{"compound": "orthorhombic CaHfO3", "space_group": "Pnma", "method": "a hybrid's calculation of manganese's light (HSE06 ΔSCF on r²SCAN+U's structure, scaled to measurement)", "Mn²⁺ emission energy [eV]": 1.981}
{"compound": "BN", "space_group": "#187", "system": "-4.5% uniaxial strain along [1-100], other dimensions held", "method": "HSE06", "calculated VBM–CBM gap [eV]": 5.7, "lab value": "unstrained BN (P-6m2): optical gap 6.04 eV (deep-UV cryogenic micro-photoluminescence of the exciton)"}
{"compound": "KLaSe2", "space_group": "R-3m", "system": "temperature: 300, mass of: K, mass: 132.9", "method": "Boltzmann equation in r²SCAN, with K's mass set to 132.9", "κl,avg (300 K, BTE, r2SCAN, mass of one element modified) [W m-1 K-1]": 2.25, "maximum directional κL at 300 K from the r2SCAN phonon Boltzmann transport equation with one element's mass modified [W m-1 K-1]": 2.68, "lattice thermal conductivity along the least conductive direction at 300 K (BTE, r2SCAN, one element's atomic mass modified) [W m-1 K-1]": 1.37, "r2SCAN-BTE phonon thermal conductivity anisotropy factor (highest/lowest direction) at 300 K after changing the atomic mass of one element": 1.96, "mean phonon thermal conductivity of the isotopically pure crystal at 300 K from the Boltzmann transport equation in r2SCAN, with the mass of one element altered [W m-1 K-1]": 2.27, "mean fractional linewidth ⟨Γ/ω⟩ at T = 300 K from the phonon BTE (r2SCAN, one element assigned a different mass) [%]": 2.04}
{"compound": "La3IrAl3Si2", "space_group": "#189", "method": "r²SCAN", "volume [Å3/atom]": 22}
{"compound": "Ir3Si", "space_group": "#140", "system": "at 600 K", "method": "r²SCAN", "remark": "metallic, and in good metals electrons carry most of the heat; by r2SCAN, their part is 9.3 W/(m K) at 300 K; the lattice part leaves out scattering by electrons, so may be too high", "lattice contribution to the thermal conductivity parallel to a [W m-1 K-1]": 2.3, "lattice thermal conductivity along the b axis [W m-1 K-1]": 2.3, "κ_lat (c axis) [W m-1 K-1]": 2.3}
{"compound": "Cu2Mg5Cd3I18", "space_group": "#150", "system": "(0001) surface plane", "method": "r²SCAN+rVV10", "surface ionization potential [eV]": 5.9}
{"compound": "I-42d ZnSnAs2(110) on I-42d CdSnP2(110)", "method": "r²SCAN+rVV10", "interface separation work (W_sep) [J/m^2]": 1.64, "min. cross-interface atomic distance [Å]": 2.37, "dipole at the interface [eV]": -0.04}
{"compound": "Cu(111)/ScNi2(111) stack", "method": "r²SCAN+rVV10", "interface separation energy [J/m^2]": 3.89, "smallest cross-interface atomic separation [Å]": 2.45, "work function difference (Cu minus ScNi2) [eV]": 0.36}
{"compound": "HfZrGe2O8", "space_group": "P-42m", "method": "TASK", "remark": "doubtful", "reciprocal of the direction-averaged inverse hole effective mass [m_0]": 1.662}
{"compound": "VH2(110)/Gd2O3(110) stack", "method": "r²SCAN+rVV10", "remark": "this method failed a lab check: work of separation", "interface separation energy [J/m^2]": 1.39}
{"compound": "Zn2GaIn", "space_group": "#51", "method": "HSE06", "electronic density of states near the Fermi level (within about 0.2 eV) [states/eV per atom]": 0.310}
{"compound": "SrIrTeO6", "space_group": "#149", "system": "(0001) surface plane, terminated by a half-occupied layer of Sr over 3 O, from the bulk band edges", "method": "HSE06", "surface electron affinity [eV]": 2.1}
{"compound": "LaCoGa", "space_group": "C2/m", "method": "r²SCAN", "unsigned quadrupole coupling constant (QCC) of Co [MHz]": 90.3, "highest nuclear quadrupole resonance frequency of cobalt [MHz]": 19.2, "principal component of the electric field gradient at the gallium site [×10²¹ V/m²]": -8.49, "EFG asymmetry parameter η at the Ga site": 0.99, "unsigned quadrupole coupling constant (QCC) of Ga [MHz]": 35.1, "highest nuclear quadrupole resonance frequency of gallium [MHz]": 20.2}
{"compound": "GaSbO4", "space_group": "#109", "method": "r²SCAN", "upper-bound estimate of the polarization reversal barrier Eb [meV atom⁻¹]": 363, "upper bound on the polar well depth [meV atom⁻¹]": 233, "intrinsic coercive field Ec (upper bound) [MV/cm]": 133, "energy difference ΔE (non-polar reference minus polar structure) [meV atom⁻¹]": 233}
{"compound": "K2AgMnCl5", "space_group": "#36", "method": "r²SCAN+U+rVV10", "energy above hull (E_hull) [meV atom⁻¹]": 32, "density [g cm⁻³]": 3.09}
{"compound": "BaMg6In4", "space_group": "#187", "method": "r²SCAN", "product of resistivity and electron mean free path along the least favourable axis [×10⁻¹⁶ Ω m²]": 28.7}
{"compound": "Ca2CoPt4Ge3", "space_group": "P-4m2", "method": "r²SCAN", "principal component of the electric field gradient at the calcium site [×10²¹ V/m²]": 0.95, "unsigned quadrupole coupling constant (QCC) of Ca [MHz]": 0.936, "highest nuclear quadrupole resonance frequency of calcium [MHz]": 0.192}
{"compound": "Rb4US5", "space_group": "#87", "method": "r²SCAN shifted to the HSE06 gap + SOC", "refractive index for 589 nm light polarised normal to the c axis": 2.12, "refractive index along the c axis at 589 nm": 3.11}
{"compound": "MnFeIr6", "space_group": "P4/mmm", "method": "r²SCAN + SOC", "orbital moment μL of Mn for spins parallel to the c axis [Bohr magnetons]": 0.067, "local orbital moment on Mn for spin quantisation along the a axis [Bohr magnetons]": 0.069}
{"compound": "PtS2", "space_group": "#58", "method": "PBEsol", "compression modulus [GPa]": 134}
{"compound": "amorphous Zr2Al2O7", "system": "W on Zr's site, mean over sites", "method": "HSE06", "remark": "this method failed its lab check; a learned potential made the glass", "U_eff (q = +1) [eV]": 0.77, "U_eff (q = 0) [eV]": 0.73}
{"compound": "ScInGaN3", "space_group": "#5", "system": "neutral O at an interstitial site, 36-atom cell, from the pure elements", "method": "HSE06", "remark": "doubtful: it includes the strain energy of another functional's geometry", "E_form [eV]": 0.2}
{"compound": "B19 TiPd", "space_group": "Pmma", "system": "(001) surface, ending in Ti over Pd", "method": "r²SCAN", "E_vac − EF [eV]": 3.9}
{"compound": "PdAuIn2", "space_group": "#164", "method": "r²SCAN", "shear elastic modulus [GPa]": 12.9, "Young's modulus [GPa]": 37.1, "Poisson ratio": 0.43, "density [g cm⁻³]": 10.4, "bulk modulus (K) [GPa]": 92.8, "universal anisotropy index (5G_V/GR + KV/KR − 6)": 36}
{"compound": "KYGeS4", "space_group": "#4", "method": "r²SCAN+rVV10", "principal component of the electric field gradient at the germanium site [×10²¹ V/m²]": -2.88, "EFG asymmetry parameter η at the Ge site": 0.77, "unsigned quadrupole coupling constant (QCC) of Ge [MHz]": 13.7, "highest nuclear quadrupole resonance frequency of germanium [MHz]": 2.17}
{"compound": "AuNbF10", "space_group": "#2", "method": "r²SCAN+rVV10", "distance between the nearest niobium and fluorine atoms [Å]": 1.81, "distance between the nearest gold and fluorine atoms [Å]": 1.87}
{"compound": "YSi2TaO8", "space_group": "#119", "method": "GAM", "calculated minimum direct energy gap [eV]": 3.479}
{"compound": "MgBeSiO4", "space_group": "Pnma", "system": "(210) surface", "method": "r²SCAN", "surface energy [J/m^2]": 0.9}
{"compound": "BeCr2O4", "space_group": "Fd-3m", "method": "r²SCAN", "compression modulus [GPa]": 213}
{"compound": "YAgW2O8", "space_group": "#12", "method": "r²SCAN", "principal component of the electric field gradient at the silver site [×10²¹ V/m²]": -8.00, "EFG asymmetry parameter η at the Ag site": 0.31, "principal component of the electric field gradient at the yttrium site [×10²¹ V/m²]": -5.38, "EFG asymmetry parameter η at the Y site": 0.27}
{"compound": "SrGaAlSe4", "space_group": "#125", "system": "at 600 K", "method": "r²SCAN+rVV10", "upper cut-off frequency enclosing 50% of the integrated spectral thermal conductivity κ(ω) for 100 nm grains [cm-1]": 52, "upper cut-off frequency enclosing 90% of the integrated spectral thermal conductivity κ(ω) for 100 nm grains [cm-1]": 144}
{"compound": "InBi2Te4", "space_group": "#166", "system": "sheet, 1 layer", "method": "rVV10", "cleavage energy [J/m^2]": 0.5}